formula; symmetry; system; functional; remark; resistivity ρ at 300 K [μΩ·cm]; lab value
hcp Zn; #194; -; r2SCAN meta-GGA; -; 8.6; resistivity 6 μΩ cm (293 K)
tetragonal SrMg2In2; #139; -; r2SCAN meta-GGA; -; 19.1; -
tetragonal KNb4O6; #123; -; r2SCAN meta-GGA; -; 54.8; -
AlB2-type NbB2; -; -1% biaxial strain parallel to (11-20); r2SCAN meta-GGA; -; 9.0; unstrained NbB2 (P6/mmm): resistivity 12 μΩ cm (298 K, probably sintered sample)
Au2InSn; P-6m2; -; DFT (PBEsol); -; 11.7; -
NbSiAs; P4/nmm; -3.6% biaxial strain in the (001) plane; r2SCAN meta-GGA; doubtful: the k-mesh, or the interpolation on it, may be too coarse; 32.0; unstrained NbSiAs (P4/nmm): resistivity 410 μΩ cm (300 K)
rock-salt HfN; Fm-3m; -; r2SCAN meta-GGA; -; 15.8; resistivity 33 μΩ cm (rock-salt, bulk, approximate)
ScZrBe2C2; P-6m2; -; r2SCAN meta-GGA; -; 16.2; -